Calculated properties

Task: estimate the MACE-MPA-0 (machine-learned potential) result for Cu$_{3}$AlS$_{4}$ [I$\bar{4}$2m] (remark: without LO-TO splitting).
Answer: highest optical phonon frequency at Γ 390 cm⁻¹

Task: estimate the r2SCAN+U result for LiNiO2 [P21/c].
Answer: hull distance 4 meV per atom and crystal density 4.84 g/cm^3
In the lab, LiNiO2 (R-3m) shows a density of 4.8 g/cm³.

Task: estimate the r2SCAN+rVV10 result for m-GaTe (at a temperature of 600 K).
Answer: frequency ω at which the normalized cumulative κ$_{L}$ reaches 50% 33 cm⁻¹ and frequency ω at which the normalized cumulative κ$_{L}$ reaches 90% 74 cm⁻¹

Q: What does r²SCAN give for L12 TmIn$_{3}$?
A: The electronic density of states at the Fermi level N(E$_{F}$) is 0.48 per eV per atom.

Q: What does r2SCAN+DMFT at 600 K with a fixed double counting, paramagnetic give for Heusler Co$_{2}$MnGa [Fm$\bar{3}$m]?
A: The gap in the paramagnetic DMFT spectral function is 0.0 eV and the largest single-axis instantaneous local moment from dynamical mean-field theory is 3.48 Bohr magnetons.
As measured, it has a band gap of 0 eV (L2_1 full Heusler, metallic, no gap).

Q: What does r2SCAN+rVV10 give for RbCu$_{2}$BrCl$_{2}$ [P2$_{1}$/m]?
A: The E$_{f}$ is -1.09 eV per atom.

Q: What does r2SCAN + SOC give for ScAuSi [P-6m2] (remark: The undoped crystal's own electrons and holes change the coefficient by 10 μV/K or more up to 10²⁰ per cm³ at 300 K, up to 10²⁰ at 600 K and up to 10²⁰ at 900 K, and the second set's often at heavier doping and lower temperature too. Those values, of which some even have their sign reversed, hang on the overlap, and on giving electrons and holes the same relaxation time. r2SCAN can close a real gap. HSE06 gives these bands no gap)?
A: The intrinsic thermopower at room temperature is -3 uV/K, the intrinsic thermopower at 600 K is 0 uV/K and the intrinsic thermopower at 900 K is 10 uV/K.

Q: What does r2SCAN shifted to the HSE06 gap give for Lu$_{5}$GaS$_{9}$ [P$\bar{1}$]?
A: The index of refraction at 27° to the b-axis for a wavelength of 589 nm is 2.47, the refractive index at 589 nm at 22° to the c axis is 2.49 and the index of refraction at 589 nm along a principal axis tilted 24° from a is 2.51.

Task: estimate the r2SCAN+rVV10 with HSE06 band edges result for Se vacancy in BaAsSe3 [P21/c] (site 4e at 0.36 0.5 0.27, in the growth that favours it most) (remark: further charges may be stable).
Answer: E$_{form}$ (E$_{F}$ at midgap) 0.62 eV

Task: estimate the r²SCAN result for PdTi3S6 [P-31c].
Answer: C11 157 GPa, C12 39.7 GPa, C13 36.3 GPa, C33 104 GPa, C44 20.9 GPa and C15 6.0 GPa

Q: What does PBEsol+DMFT at 600 K with a fixed double counting give for Hf$_{6}$Fe$_{5}$Cu [Immm]?
A: The smaller of the magnetic-ion shares of the valence and conduction band edge states in DMFT, taken as 0 when no gap exists or a wide band sets it is 0.00 %.

Task: estimate the r²SCAN result for Ru$_{2}$ZnGa$_{2}$ [P4/mbm].
Answer: average partial charge on ruthenium by Bader partitioning -0.58 e, average partial charge on zinc by Bader partitioning 0.32 e and average partial charge on gallium by Bader partitioning 0.42 e